Calculated properties

With r2SCAN with hybrid band edges, we obtain for the amorphous Ga0.9Ta0.1O1.6/4H-SiC heterojunction (remark: a learned potential made the glass; this method failed a lab check: barrier for electrons) a ΔEc (barrier for electrons) of -0.779 eV. Calculations on Mg3N2 (magnesium nitride) [No. 194] ((0001)-plane biaxial strain: +3%) with PBEsol yield a computed minimum direct band gap of 1.196 eV. In the lab, unstrained Mg3N2 (Ia-3) shows a band gap of 2.8 eV.